Ta14NbMo in Cmmm, no. 65 / DFT (r2SCAN) / minimum Ta–Mo interatomic distance: 2.78 Å / minimum Ta–Nb interatomic distance: 2.81 Å / nearest-neighbour Ta–Ta distance: 2.82 Å
MoRh3/SiGe (110) / DFT (r2SCAN) / energy per unit interface area: -0.04 J/m²
ZnxCd1−xSe (x = 0.4375)/Cd0.1875Mg0.8125S0.5625Se0.4375 interface (substrate: InP(001)) / HSE06+SOC / electron barrier from Zn0.4375Cd0.5625Se into Cd0.1875Mg0.8125S0.5625Se0.4375: 0.757 eV / hole barrier from Zn0.4375Cd0.5625Se into Cd0.1875Mg0.8125S0.5625Se0.4375: 0.881 eV / calculated band gap of Zn0.4375Cd0.5625Se: 1.68 eV / calculated band gap of Cd0.1875Mg0.8125S0.5625Se0.4375: 3.32 eV
La3NbO4Se2F2 in Pnma, no. 62 / r²SCAN+SOC / Eg (r2SCAN+SOC): 1.94 eV
SrSi7P10 in P1, no. 1, mobile electrons / HSE06+SOC / Seebeck coefficient (1e+18 cm⁻³ doping, 600 K): -548 uV/K / Seebeck coefficient (1e+19 cm⁻³ doping, 600 K): -354 uV/K / Seebeck coefficient (1e+20 cm⁻³ doping, 600 K): -186 uV/K / Seebeck coefficient (1e+21 cm⁻³ doping, 600 K): -69 uV/K
glassy Hf0.73Al0.27O1.87 / r²SCAN+rVV10 (remark: a learned potential made the glass) / harmonic lattice specific heat CV at 100 K: 0.122 J g⁻¹ K⁻¹ / harmonic lattice specific heat CV at 150 K: 0.187 J g⁻¹ K⁻¹ / harmonic lattice specific heat CV at 200 K: 0.240 J g⁻¹ K⁻¹ / harmonic lattice specific heat CV at 250 K: 0.281 J g⁻¹ K⁻¹ / harmonic lattice specific heat CV at 300 K: 0.312 J g⁻¹ K⁻¹ / harmonic lattice specific heat CV at 400 K: 0.352 J g⁻¹ K⁻¹
BaGeN2 in I-42d, no. 122 / DFT (r2SCAN) / DOS effective mass md* of the conduction band: 3.2 mₑ / effective conduction band density of states (300 K): 1.4e+20 cm⁻³ / energy separation between the two lowest conduction bands: 0.00 eV / mh*: 1.3 mₑ / density of states effective mass of holes: 3.0 mₑ / effective density of states at the valence band edge at 300 K: 1.3e+20 cm⁻³
NbNi8 in I4/mmm, no. 139, biaxially strained by +0.75% in the (100) plane / DFT-PBEsol / mean density of states in a window of roughly ±0.2 eV centred on EF: 1.314 states/eV per atom / near-EF spin polarization: -19.08 % / max. atomic spin moment ms: 0.127 μB / E(ε) − E(0): 1.444 meV per atom / average of the two in-plane principal stresses (tension taken as positive): 3.042 GPa
HfRhP in F-43m, no. 216 / DFT (LDA) (remark: doubtful) / direction-averaged optical dielectric constant: 15.72 / n∞ (orientational average): 3.965
Zr5Ru4Ir in P4/mmm, no. 123 / DFT (r2SCAN) / ρλ figure of merit along the worst transport axis: 21.3 ×10⁻¹⁶ Ω m²
cubic Ni (100)/cubic RuSi (100) Schottky contact / r²SCAN+rVV10 with HSE06 band edges (remark: this method failed a lab check: a barrier's change between two metals on one substrate) / Ec − EF at the interface: 0.43 eV / EF − Ev at the interface: 0.27 eV
USbAs in P4/nmm / DFT (r2SCAN) / U 6d electron count per atom (filled states): 2.6 / U 5f electron count per atom (filled states): 2.9 / normalized first moment of the occupied U 5f projected density of states about EF: -0.84 eV / Sb 5s electron count per atom (filled states): 1.6 / normalized first moment of the occupied Sb 5s projected density of states about EF: -9.49 eV / Sb 5p electron count per atom (filled states): 3.2
Sr2CaTeO6 in P21/c / DFT (r2SCAN) / DOS effective mass md* of the conduction band: 0.53 mₑ / effective conduction band density of states (300 K): 9.7e+18 cm⁻³ / energy separation between the two lowest conduction bands: 0.30 eV / mh*: 9.3 mₑ / density of states effective mass of holes: 15 mₑ / effective density of states at the valence band edge at 300 K: 1.4e+21 cm⁻³
glassy O-Hf-Si (16.7 at.% Hf and 16.7 at.% Si, balance O), C_O, arithmetic mean over sites / DFT (r2SCAN) (remark: the same calculation in HSE06 failed its lab check; a learned potential made the glass) / double donor level (+2/+1) above Ev: 1.81 eV / donor level (+1/0) above Ev: 2.33 eV / acceptor level (0/-1) above Ev: 2.54 eV / double acceptor level (-1/-2) above Ev: 2.78 eV / transition level (+1/-1) above Ev: 2.43 eV / transition level (0/-2) above Ev: 2.66 eV
CaTl2GeSe4 in I-42m, no. 121 / hybrid DFT (HSE06) / calculated VBM–CBM gap: 1.40 eV
Li2CePuF8 in I-4, no. 82 / r²SCAN+U / abs(m_spin) on Ce (SOC): 0.94 μB / abs(m_spin) on Pu (SOC): 4.30 μB / total spin magnetic moment with spin-orbit coupling: 5.84 μB per formula unit
Pb2CdS3 in Immm, no. 71, (001) facet, t_film = 18.2 Å / DFT (r2SCAN) / calculated VBM–CBM gap: 0.87 eV
calcium tin oxide in Pnma, no. 62 / DFT (r2SCAN) / formation energy from the elements: -2.50 eV per atom
TaPt2 in Cmcm, no. 63, pH: 7 / a Pourbaix diagram (r²SCAN, with tabulated energies of ions and oxides) / ΔG_pbx (pH 7, 1.23 V): 3.10 eV per atom / fraction of non-O, non-H atoms dissolved or released as gas at pH 7 and 1.23 V: 0.00 % / volume of O-bearing solid corrosion products normalized to the volume of material consumed (pH 7, 1.23 V): 2.2
Ti2Sn3S10 in P-3m1, on the lattice of Hf2Sn3S10 / MACE-MPA-0+D3(BJ) (machine-learned potential) (remark: without LO-TO splitting) / ω_max(Γ): 346 cm⁻¹
Tl2Re3S6 in C2/c / hybrid DFT (HSE06) / calculated smallest direct band-gap energy Eg,dir: 2.01 eV / calculated Eg^SOC: 1.73 eV / calculated minimum direct band gap with spin-orbit coupling: 1.86 eV
Ba4FeTaO8 in Cmmm, no. 65 / r²SCAN+U / me*[001]: 1.0 mₑ / electron mass parallel to the a-axis: 9.7 mₑ
Cs2Rb3IrO6 in C2/m, no. 12 / hybrid DFT (HSE06) / calculated VBM–CBM gap: 0.92 eV
RbTl2VSe4 in I-42m, no. 121 / r²SCAN+rVV10 / ⟨V_Bader⟩(Rb): 26.4 Å^3 / ⟨V_Bader⟩(Tl): 30.8 Å^3 / ⟨V_Bader⟩(V): 10.9 Å^3 / ⟨V_Bader⟩(Se): 35.6 Å^3